First-principles data

Compound	Space group	Case	Method	Mean atomic volume [Å3/atom]	measured
NiCdC2O6	R-3, #148	biaxial ε∥ = +1%, (0001) plane	PBEsol	10.1	-
WAs4 (tungsten arsenide)	C2/c, #15	-	PBEsol	19.5	-
SrZn2AlGe (strontium zinc aluminum germanide)	Imm2, #44	-	r²SCAN	20.1	-
WAlO4 (tungsten aluminum oxide)	P2_1/c, #14	-	r²SCAN	10.1	WAlO4 (C2/m): volume 9.78 Å³/atom (diffraction)